The element Al has an ionization energy of 5.99 eV. The ionization energy of Si is 8.15 eV. The ionization energy of the P atom is 10.49 eV. The ionization energy of the S atom is 10.36 eV.